Computed values

crystal	space group	system	method	remark	result	experimental value
monoclinic Na2CaUCl8	No. 10	-	HSE06	-	calculated band gap 3.23 eV	-
orthorhombic Na3Fe2Se4	No. 62	-	r2SCAN	-	Neel temperature 212 K; mean field temperature 993 K; Curie Weiss temperature -307 K; magnon bandwidth 142 meV; fastest magnon speed 38 km/s; slowest magnon speed 12 km/s	-
orthorhombic YZr2Cu4Si4	No. 71	-	r2SCAN	-	reflectance (450 nm) 52 %; reflectance (550 nm) 50 %; reflectance (633 nm) 53 %; reflectance (650 nm) 53 %	-
ScPbIO6	P312	-	WC	-	volume 14.8 Å³/atom	-
monoclinic La2Be2O5	No. 15	calculated at 600 K	r2SCAN	-	lattice thermal conductivity 1.9 W/(m K); isotopically pure lattice thermal conductivity 1.9 W/(m K); lattice thermal conductivity in 100 nm grains 1.8 W/(m K); lattice thermal diffusivity 0.57 mm²/s; isochoric heat capacity 3.28 MJ/(m³ K); heat capacity weighted anharmonic linewidth percent of frequency 7.5	-
tetragonal BaCd2Ge2	No. 139	-	PBEsol	-	volume 24.3 Å³/atom	volume 25.03 Å³/atom (298 K, diffraction)
amorphous P2O5/Al2O3-doped SiO2 (13.9 mol% P2O5 and 7.3 mol% Al2O3)	-	-	r2SCAN	a learned potential made the glass	static dielectric constant 4.19	-
triclinic Ba2P2TeO9	No. 2	(011) facet, terminated by O over O and Te, from the bulk band edges	HSE06	-	surface electron affinity 2.20 eV	-
tetragonal AgScS2	No. 122	-	MACE-MPA-0 (machine-learned potential)	-	volume 24.7 Å³/atom	-
cubic PtSbAs	No. 198	(110) facet	r2SCAN+rVV10	-	surface energy 1.52 J/m2	-
tetragonal SrCoRuSi2	No. 119	-	r2SCAN	-	states at the Fermi level 0.44 per eV per atom	-
InAs/InxAl1−xAs (x = 0.75) heterojunction, pseudomorphic on In0.75Al0.25As(110)	-	-	HSE06+SOC	-	electron barrier from the first layer into the second 0.275 eV; hole barrier from the first layer into the second 0.211 eV; calculated first layer's gap 0.361 eV; calculated second layer's gap 0.848 eV	-
tetragonal AuBr(001)/cubic BaSnO3(100) junction, fit 2	-	-	r2SCAN+rVV10	-	work of separation 0.316 J/m²; shortest distance across 3.09 Å; interface dipole -0.257 eV	-
orthorhombic BaSm2ZnO5	No. 62	calculated at 300 K	r2SCAN	-	lattice thermal conductivity (a) 2.0 W/(m K); lattice thermal conductivity (b) 3.0 W/(m K); lattice thermal conductivity (c) 2.5 W/(m K)	-
orthorhombic ordered Ga0.5Al0.5N	No. 26	magnesium-for-gallium substitution (Mg(Ga)), under the most favorable growth conditions for the defect	r2SCAN with HSE06 band edges	further charges may be stable	formation energy with Fermi level at valence band top (charge 0) 2.04 eV; formation energy with Fermi level at valence band top (charge -1) 2.83 eV	-
rock-salt UN	-	-	r2SCAN+rVV10	-	volume 14.6 Å³/atom	volume 14.56 Å³/atom (diffraction)
triclinic C44H24N4	No. 2	-	r2SCAN+rVV10 shifted to the HSE06 gap	-	refractive index at long wavelengths 2.27; electronic permittivity 5.17; refractive index at 589 nm 2.38; birefringence at long wavelengths 0.892; birefringence at 589 nm 1.944; onset of direct absorption at 1 per μm 0.89 eV	-
tetragonal Sc2Fe3Si5	No. 128	(110) facet, terminated by Sc over Si and, on the other side, terminated by Fe over Si	r2SCAN	-	mean surface energy 1.96 J/m²; mean tensile surface stress averaged over directions 1.9 N/m	-
CsLiRe2O8	P-3m1	-	r2SCAN shifted to the HSE06 gap	-	refractive index at long wavelengths 1.77; electronic permittivity 3.12; refractive index at 589 nm 1.80; birefringence at long wavelengths 0.011; birefringence at 589 nm 0.012; Abbe number 32	-
ErInSnCl6	P312	-	r2SCAN+rVV10	4f levels left out	energy above hull 56 meV/atom; density 3.61 g/cm³; formation energy with spin-orbit coupling -1.784 eV/atom	-
trigonal BaAu2Zn2In	No. 164	-	r2SCAN	-	permittivity at 633 nm (ε1) -2.3; permittivity at 633 nm (ε2) 19	-
okayamalite (Ca2SiB2O7)	-	holmium-for-calcium substitution (Ho(Ca)), under the most favorable growth conditions for the defect	r2SCAN with HSE06 band edges	further charges may be stable	formation energy with Fermi level in mid gap 0.02 eV	-
trigonal SrPbMnCl6	No. 163	-	r2SCAN+U+rVV10	-	electron mass (in the ab plane) 1.2 m_e; electron mass (along c) 0.94 m_e	-
orthorhombic KCuThS3	No. 63	free carriers (electrons)	r2SCAN+SOC	-	Seebeck coefficient at 900 K (doping 1e+18 per cm³) -656 μV/K; Seebeck coefficient at 900 K (doping 1e+19 per cm³) -458 μV/K; Seebeck coefficient at 900 K (doping 1e+20 per cm³) -265 μV/K; Seebeck coefficient at 900 K (doping 1e+21 per cm³) -99 μV/K	-